Simulation summary

Q: What does r²SCAN give for wurtz-stannite Ag2ZnSiS4?
A: The shortest Si–S bond length is 2.12 Å, the shortest Zn–S bond length is 2.31 Å and the shortest Ag–S bond length is 2.52 Å.

Q: What does HSE give for ScNbO4 (scandium niobate) [Pnc2, No. 30]?
A: The computed direct band gap is 4.92 eV and the computed electronic band gap E_g with SOC included is 4.91 eV.
When ScNbO4 (P2/c) is measured, the optical gap is 4.8 eV (from a fit with excitons, not a Tauc plot, at room temperature, by diffuse reflectance, on a powder). When ScNbO4 (monoclinic wolframite-type, P2/c) is measured, the band gap is 4.8 eV (powder, UV-vis diffuse reflectance).

Task: estimate the r²SCAN result for Na2MgSn [P63/mmc, No. 194] (300 K).
Answer: 50% thermal conductivity accumulation frequency 50 cm^-1 and 90% thermal conductivity accumulation frequency 111 cm^-1

Q: What does HSE give for TaNb4 [I4/m]?
A: The V/N is 17.9 Å3/atom.

Task: estimate the PBE0 result for monoclinic silver orthovanadate (r2SCAN-optimized structure).
Answer: computed band gap 2.77 eV

Task: estimate the r²SCAN result for YPb2 [Cmcm, No. 63].
Answer: DOS at the Fermi level (SOC included) 0.55 per eV per atom

Q: What does r²SCAN give for Ir5Pt [Cmmm, No. 65]?
A: The V/N is 14.4 Å3/atom.

Task: estimate the r²SCAN result for Ta4FeGa [P4/mcc].
Answer: incompressibility 201 GPa